HSE06 hybrid DFT run on CuAu-ordered GaAlAs2 (P-4m2) finished: calculated band gap Eg = 1.84 eV
HSE12s run on In4GaAs5 (Imm2), uniaxial ε_[100] = -3%, ε⊥ = 0 finished: calculated band gap Eg = 0.61 eV [experimental value: In0.8Ga0.2As (alloy, zinc blende, F-43m): band gap = 0.56 eV (film, 77 K, photoluminescence)]
r²SCAN+rVV10 run on C30H24CoN4O8 (P-1) finished: calculated band gap Eg = 1.52 eV
HSE06 hybrid DFT run on CdZn2Be2S5 (C2) finished: calculated band gap Eg = 3.95 eV
HSE06 hybrid DFT run on SrRh2Zn (R-3m), (10-10) slab, thickness t = 7.6 Å finished: calculated band gap Eg = 0.00 eV
HSE06 hybrid DFT run on post-aragonite barium carbonate finished: calculated band gap Eg = 6.47 eV
HSE06 hybrid DFT run on Sr5Sb2As (Pnma) finished: calculated band gap Eg = 0.56 eV
r²SCAN+rVV10 run on ReSb5O12(SO4)4 (P-1) finished: calculated band gap Eg = 2.01 eV
r2SCAN meta-GGA run on B5C2 (Aea2) finished: calculated band gap Eg = 3.44 eV
HSE06 hybrid DFT run on NaAcTiO4 (P4/nmm) finished: calculated band gap Eg = 4.18 eV
G0W0 with spin-orbit coupling run on Zn4In3GaAs4Te4 (P1) finished: calculated band gap Eg = 1.19 eV
HSE06 hybrid DFT run on NiSbO2 (C222_1) finished: calculated band gap Eg = 0.83 eV
DFT (PBEsol) run on Na3InP2 (Ibam), -3% biaxial strain in the (001) plane finished: calculated band gap Eg = 0.85 eV [experimental value: unstrained Na3InP2 (P21/c): band gap = 1.37 eV (powder, UV-Vis reflectance)]
r2SCAN meta-GGA run on NiIr4ZnGa2 (P4/mmm) finished: calculated band gap Eg = 0.00 eV
r²SCAN+D3(BJ)-ATM run on BiGaF6 (R-3) finished: calculated band gap Eg = 5.49 eV
DFT (PBEsol) run on LaCd3 (Fm-3m) finished: calculated band gap Eg = 0.00 eV